| formula | symmetry | case | method | remark | result | measured |
|---|---|---|---|---|---|---|
| ordered MgSe0.5Te0.5 | R3m, No. 160 | point defect S_{Se}, on 1 of 16 sublattice sites | r²SCAN | - | a-axis length 4.377 Å; lattice parameter c 21.52 Å; avg. dopant–NN distance (4 neighbors) 2.522 Å; lattice volume change on a per-atom basis -0.443 % | - |
| cesium scandium neptunium telluride (Cs2Sc2NpTe6) | C2/m, No. 12 | - | r2SCAN+rVV10 | - | calculated Eg^dir 1.09 eV; calculated band gap in the presence of spin-orbit coupling 0.73 eV | - |
| CuAl | P21/m | - | r²SCAN | - | width of the hyperbolic frequency range 0.00 eV; average interband ε₂ between 800 and 2500 nm 39 | - |
| CoRuGa2 intermetallic | P4/mmm, No. 123 | - | r²SCAN | - | EFG Vzz (Co) -2.13 ×10²¹ V/m²; η of the EFG at Co 0.64; Co NQCC (absolute value) 21.6 MHz; highest pure quadrupole resonance frequency of cobalt 4.44 MHz; EFG Vzz (Ru) -1.79 ×10²¹ V/m²; η of the EFG at Ru 0.63 | - |
| Fe5CoGa2 | Pn-3m | - | r²SCAN | - | largest local moment 2.76 μB; μ_0M_s 1.73 T; absolute spin polarisation at the Fermi level 68 %; energy change from FM to the most stable non-FM ordering 78 meV per magnetic atom | - |
| Tm3Pd4Ge4 | Immm | (114) surface | r²SCAN | - | γ_surf 1.37 J/m^2 | - |
| AsLiO4Rb2 | Cmc2_1, No. 36 | - | r²SCAN | - | mean on-site interatomic force constant (IFC) for Rb 38 N/m; mean on-site interatomic force constant (IFC) for Li 84 N/m; mean on-site interatomic force constant (IFC) for As 805 N/m; mean on-site interatomic force constant (IFC) for O 233 N/m | - |
| Bi2C3O9 | I2_13, No. 199 | - | r2SCAN shifted to the HSE06 gap + SOC | - | E_onset (direct absorption, α = 10/μm) 4.40 eV; direct absorption coefficient at 589 nm 0.00 per μm; ideal solar conversion efficiency of a 0.5 micron thick PV cell without phonon-assisted absorption 0.0 % | - |
| ordered Hf0.25Zr0.75Se3 | Cm, No. 8 | ε_[010] = -1.5%, uniaxial | HSE06+D3 | - | a-axis length 10.81 Å; b lattice parameter 7.364 Å; lattice parameter c 10.48 Å; volumetric mass density 6.080 g cm⁻³; average nearest-neighbour interatomic distance 2.519 Å; shortest center-to-vertex distance in the Se coordination polyhedron 2.332 Å | - |
| C12H16Br2N4NiO4 | P21/c | - | HSE | - | calculated E_gap 3.94 eV | - |
| ordered Zr0.5Hf0.5S1.75Se0.25 | Cm, No. 8 | - | MACE-MPA-0 (machine-learned potential) | - | volume per atom 24.2 Å^3/atom | - |
| Na2Ca2ReO6 | C2/m | - | r²SCAN | - | splitting between the top valence band and the next same-spin band 2.50 eV | - |
| bismuth platinum telluride (BiPt2Te2) | P6_3/mmc, No. 194 | - | r2SCAN+rVV10 | - | strain ε of the layer when freed from the bulk -0.2 %; interlayer d-spacing of the bulk 7.96 Å; minimum interlayer atom–atom distance 3.53 Å | - |
| Ni3Ga intermetallic | I4/mmm, No. 139 | - | r²SCAN | - | unscreened plasma frequency 5.07 eV; root mean square (RMS) electron velocity on the Fermi surface 2.70 ×10⁵ m/s; ρλ 8.09 ×10⁻¹⁶ Ω m²; minimum plasma frequency 4.52 eV; Drude plasma energy (maximum over directions) 6.01 eV; ρ × λ (best axis) 6.59 ×10⁻¹⁶ Ω m² | - |
| lutetium iron silicide (LuFe2Si2) | I4/mmm, No. 139 | - | r²SCAN | - | unscreened plasma frequency 4.18 eV; root mean square (RMS) electron velocity on the Fermi surface 5.83 ×10⁵ m/s; ρλ 18.7 ×10⁻¹⁶ Ω m²; minimum plasma frequency 3.62 eV; Drude plasma energy (maximum over directions) 5.12 eV; ρ × λ (best axis) 14.1 ×10⁻¹⁶ Ω m² | - |
| spinel CdCr2S4 | Fd-3m | - | GGA-PBE | - | total magnetic moment per atom 0.86 μB/atom | saturation moment per atom 0.8571 μB |
| lithium thallium sulfide (LiTlS) | P3m1, No. 156 | under +1.12% shear between [0001] and [1-100] | r²SCAN | - | lowest ω_opt(Γ) (< 0 if imaginary) 100.5 cm-1; ⟨ε∞⟩ 5.908; n∞ (orientational average) 2.431 | - |
| aluminum rhenium chloride (AlReCl8) | Cmcm, No. 63 | - | r2SCAN+rVV10 | - | Al 3p orbital occupancy per atom 1.5; Re 5d orbital occupancy per atom 4.9; DOS-weighted average of E − E_VBM over occupied Re 5d states -4.17 eV; Cl 3p orbital occupancy per atom 5.3; DOS-weighted average of E − E_VBM over occupied Cl 3p states -3.11 eV | - |
| Li4MgO6Te | C2, No. 5 | - | r²SCAN | - | EFG Vzz (Mg) 0.60 ×10²¹ V/m²; η of the EFG at Mg 0.41; Mg NQCC (absolute value) 2.90 MHz; highest pure quadrupole resonance frequency of magnesium 0.843 MHz; EFG Vzz (Te) -2.04 ×10²¹ V/m²; η of the EFG at Te 0.21 | - |
| lanthanum nickel silicide (La5Ni2Si) | I4/mcm, No. 140 | - | r²SCAN | - | EFG Vzz (Ni) -4.89 ×10²¹ V/m²; η of the EFG at Ni 0.03; Ni NQCC (absolute value) 19.1 MHz; highest pure quadrupole resonance frequency of nickel 9.58 MHz; EFG Vzz (Si) -1.24 ×10²¹ V/m²; η of the EFG at Si 0.00 | - |
| BAs (111)B/RbHoS2 (0001) heterojunction | - | - | r2SCAN+rVV10 with HSE06 band edges | 4f levels left out | Ev(BAs) - Ev(RbHoS2) 0.43 eV; Ec(BAs) - Ec(RbHoS2) -0.97 eV | - |
| wurtzite-derived Mg2N3P | - | - | DSH | - | calculated max. energy gap near EF 5.981 eV; calculated HOMO-LUMO gap 5.981 eV | band gap 5.3 eV (powder, N K-edge X-ray emission and absorption spectroscopy) |
| B2O9P2Rb2 | P-1, No. 2 | - | r²SCAN | - | B NQCC (absolute value) 0.644 MHz; highest pure quadrupole resonance frequency of boron 0.324 MHz; EFG Vzz (P) -4.61 ×10²¹ V/m²; η of the EFG at P 0.04 | - |
| hafnium aluminum niobium nitride (HfAlNbN3) | P-3m1, No. 164 | P-3m1-ordered, unlike-pair fraction 33% | PET-OMAD-S (machine-learned potential) | - | formation energy per atom -1.40 eV atom⁻¹ | - |
| strontium zinc copper oxide (Sr2ZnCuO4) | Amm2, No. 38 | - | PBEsol+D3(BJ) | - | average DOS within approximately ±0.4 eV of the Fermi level 0.444 states/eV per atom; DOS spin polarization near EF -38.25 %; largest local spin magnetic moment μ_spin 0.513 μB | - |
| Li2O4SiSr | P3_121, No. 152 | for T = 600 K | r²SCAN | - | frequency below which phonons contribute 50% of κL in 100 nm grains 74 cm-1; frequency below which phonons contribute 90% of κL in 100 nm grains 248 cm-1 | - |
| manganese iron tantalum oxide (Mn2FeTaO6) | R3, No. 146 | point defect Mn_{Fe}[0], calculated in a cell of 40 atoms | GGA-PBEsol | - | net spin magnetization integrated over the cell 21 μB; largest local spin magnetic moment μ_spin 4.004 μB | - |
| strontium yttrium oxide (SrY2O4) | Cmcm, No. 63 | point defect H_{i}, optimal growth conditions for forming the defect | r2SCAN with HSE06 band edges | - | E_form at the VBM (q = +1) -2.13 eV; E_form at the VBM (q = -1) 5.80 eV | - |
| bismuth aluminum bromide (BiAlBr6) | P-1, No. 2 | holes in the valence band | HSE06 + SOC | - | thermopower at 600 K for a doping level of 1e+18 cm⁻³ 748 uV/K; thermopower at 600 K for a doping level of 1e+19 cm⁻³ 549 uV/K; thermopower at 600 K for a doping level of 1e+20 cm⁻³ 352 uV/K; thermopower at 600 K for a doping level of 1e+21 cm⁻³ 157 uV/K | - |
| yttrium chromium boride (Y2CrB6) | Pbam, No. 55 | - | r²SCAN | - | mean Bader basin volume V_Bader of Y 12.6 Å^3; mean Bader basin volume V_Bader of Cr 10.4 Å^3; mean Bader basin volume V_Bader of B 10.0 Å^3 | - |
| CuV6O15 | P1 | - | r2SCAN+U | - | electron effective mass m* 5.30 mₑ | - |
| Ir2LaO2P2Y | P4mm, No. 99 | point defect S_{P} (site 1 of 2), on 1 of 8 sublattice sites | r2SCAN+SOC | - | substitution energy E_sub 0.86 eV | - |